PbNiO₂ in No. 15 by r²SCAN+U -> formation energy per atom -1.0 eV per atom
SrRu₂GeAs in No. 8 by PET-OMAD-S (machine-learned potential) -> formation energy per atom -0.6 eV per atom
Ag₄Pb in No. 12 by r²SCAN -> formation energy per atom 0.1 eV per atom
KSiF₆ in No. 166 by r²SCAN -> formation energy per atom -2.9 eV per atom
FeN₂F₂ in No. 12 by r²SCAN+rVV10 -> formation energy per atom -1.4 eV per atom
Na₂BaS₂ in No. 164 by r²SCAN+rVV10 -> formation energy per atom -1.7 eV per atom
rock-salt YbP by LDA -> formation energy per atom -1.3 eV per atom
PtCu₂ in No. 164 by PBEsol -> formation energy per atom -0.1 eV per atom
Pd₂ZnSi in No. 11 by r²SCAN -> formation energy per atom -0.5 eV per atom
BeCN₂ in No. 62 by r²SCAN -> formation energy per atom -0.6 eV per atom
ZnB12O14(OH)10 in P21/c by rVV10 -> formation energy per atom -2.0 eV per atom
β-FeSi₂ by r²SCAN -> formation energy per atom -0.3 eV per atom [expt.: formation enthalpy = -81.2 kJ/mol (β)]
Heusler Co₂FeSi by vdW-DF2 -> formation energy per atom -0.1 eV per atom [expt.: formation enthalpy = -154 kJ/mol, or -0.398 eV/atom (powder, 298 K, high-temperature direct synthesis calorimetry)]
MoWIrCo in No. 123, (1+1) SL by r²SCAN -> formation energy per atom -0.1 eV per atom
V₆NiGa in No. 200 by r²SCAN -> formation energy per atom -0.2 eV per atom
Y₂IrGa₈ in No. 123 by r²SCAN -> formation energy per atom -0.6 eV per atom